- Ti4CoBi2 in I4/mcm: DFT-r2SCAN density 8.23 g/cm³, cohesive energy 4.33 eV/atom
- NaIrB in P4/nmm: DFT-r2SCAN formation energy -0.25 eV/atom
- thallium bismuth ditelluride in P-3m1: r²SCAN+rVV10 bulk modulus 34 GPa
- Cs3As7 in P21/m, no spin: r²SCAN+rVV10 formation energy -0.47 eV/atom
- zincblende zinc monoxide, +3% biaxial strain in the (111) plane: DFT (LDA) volume 11.9 Å³/atom; vs lab value: unstrained ZnO (P63mc): volume 11.80 Å³/atom (diffraction)
- zircon-type scandium orthovanadate, element: Li: DFT-r2SCAN calculated band gap once filled with Li 0.00 eV
- Lu3ThP4 in Pm-3m: DFT-r2SCAN density 8.16 g/cm³, energy above competing phases 31 meV/atom, cohesive energy 5.81 eV/atom, states at Fermi level 0.20 per eV per atom
- KLaO2 in R-3m: r²SCAN+U density 4.69 g/cm³; vs lab value: density 4.72 g/cm³ (α-NaFeO2 type, X-ray density)
- tetragonal zircon BiVO4 in I41/amd: r²SCAN+rVV10 calculated band gap 2.80 eV
- LaAu2Ge2 in I4/mmm: DFT-r2SCAN highest vibration at Γ, without the longitudinal shift 249 cm⁻¹, lowest optical vibration 13 cm⁻¹, frequency of La in step with its own copies 85 cm⁻¹
- CsPbBiBr6 in P21/m: r²SCAN+rVV10 net magnetic moment 0.00 μB/atom
- CaPtBi in F-43m: DFT-PBEsol density 9.80 g/cm³, states at Fermi level 0.66 per eV per atom
- AgCuI2 in I4/mcm: DFT-r2SCAN volume 27.1 Å³/atom
- BaZn2Si2 in I4/mmm: DFT-PBEsol net magnetic moment 0.00 μB/atom
- ZnFe2HfO6 in R3, +2.25% shear strain between [0001] and [11-20]: DFT-PBE net magnetic moment 0.00 μB/atom
- MgPd2Ga in Fm-3m: DFT-r2SCAN share of sunlight that a flat surface absorbs 25 %, plasmonic quality −ε1/ε2 at 633 nm 2.00, reflectance at 633 nm 75 %, transmittance of daylight through a film 10 nm thick 60 %
- Sc2TcIn in P4/mmm: DFT-r2SCAN density 6.41 g/cm³, states at Fermi level 0.67 per eV per atom
- NiAg2Al in F-43m: PET-OMat-S (machine-learned potential) lowest optical phonon at the zone centre (negative if imaginary) 126.9 cm⁻¹
- ordered Hf0.5Ti0.5 in P4/mmm: PET-OMAD-S (machine-learned potential) volume 19.1 Å³/atom
- α-diplatinum silicide: DFT (LDA) density of states within about 0.2 eV of the Fermi level 0.245 states/eV per atom, mean Fermi velocity 10.61 10⁵ m/s
- CaTi4N5 in R-3m: linear response in r²SCAN electron-phonon coupling λ 0.76
- K2Pt3S4 in R-3m: DFT-HSE06 calculated band gap 2.60 eV
- TbAgSe2 in P212121: DD-r²SCANH (remark: 4f levels left out) calculated band gap 2.25 eV
- chromous sulfide in P42/mmc: DFT-r2SCAN largest atomic moment 3.31 μB, magnetisation 0.00 T, lead of parallel spins over the best other order -27.6 meV per magnetic atom; vs lab value: CrS (C2/c): ordered moment 3.4 μB (for Cr, 77 K)